Calculated properties

We ran r2SCAN on Rb₂WAs₂O₉ (#2) and found that its cell volume per atom is 16.8 Å3/atom. We ran r2SCAN on ThFe₂Ge₂ (#139) and found that its cell volume per atom is 17.6 Å3/atom. When Tl₂LaAcSe₄ (#10) is calculated with r²SCAN+rVV10, the cell volume per atom is 32.8 Å3/atom. We ran r2SCAN on MoSSe (Pnma) and found that its cell volume per atom is 17.7 Å3/atom. When Ta₃B₂As (#194) is calculated with r2SCAN, the cell volume per atom is 13.8 Å3/atom. When V2NiRh (I4/mmm) is calculated with r2SCAN, the cell volume per atom is 12.5 Å3/atom. We ran r2SCAN on La₃O₄F (#166) and found that its cell volume per atom is 16.2 Å3/atom. We ran r2SCAN on Ni₅AlAs (#123) and found that its cell volume per atom is 11.8 Å3/atom. We ran r²SCAN+rVV10 on CuNiTe₂ (#115) and found that its cell volume per atom is 21.5 Å3/atom. We ran PBEsol on Al2B2AsP3 (Pm) and found that its cell volume per atom is 16.1 Å3/atom. We ran PBEsol on BaAgP (#187) (-3% [0001] uniaxial strain) and found that its cell volume per atom is 24.7 Å3/atom. Experimentally, unstrained BaAgP (P63/mmc) has a volume of 25.76 Å³/atom (diffraction). We ran PBEsol on Cd₅Mg₂S₆Se (#160) and found that its cell volume per atom is 24.6 Å3/atom. When HfZrN₂ (#59) is calculated with r2SCAN, the cell volume per atom is 11.8 Å3/atom. We ran PET-OMAD-S (machine-learned potential) on BaAu2 (P6/mmm) and found that its cell volume per atom is 27.2 Å3/atom. In the lab, it shows a volume of 27.44 Å³/atom (diffraction). When Au₄MoTe₄ (#1) is calculated with r²SCAN+rVV10, the cell volume per atom is 23.6 Å3/atom. When SnPbGe₂ (#26) (under biaxial strain of -0.8% in the (001) plane) is calculated with r²SCAN+rVV10, the cell volume per atom is 29.4 Å3/atom. We ran r2SCAN on FeRhIr (#156) and found that its cell volume per atom is 13.5 Å3/atom. When Li₂NaTaS₄ (#111) (under biaxial strain of +1.5% in the (001) plane) is calculated with r2SCAN, the cell volume per atom is 32.7 Å3/atom. When FeB-type hafnium monosilicide (#62) is calculated with PBEsol, the cell volume per atom is 16.7 Å3/atom. Experiment gives HfSi (Pnma) a volume of 16.97 Å³/atom (diffraction). We ran r2SCAN on Zr2V3Mn (R-3m) and found that its cell volume per atom is 16.7 Å3/atom. When Cs₂Sr₂PAs (#99) (under biaxial strain of -1.5% in the (001) plane) is calculated with rMS-RPBEl, the cell volume per atom is 41.9 Å3/atom. When MoWN (#59) is calculated with LDA, the cell volume per atom is 11.7 Å3/atom. We ran r2SCAN on Sillén-type BaBiO₂Br (#63) and found that its cell volume per atom is 23.4 Å3/atom. When TiSn₂S₆ (#162) is calculated with vdW-DF2, the cell volume per atom is 24.4 Å3/atom.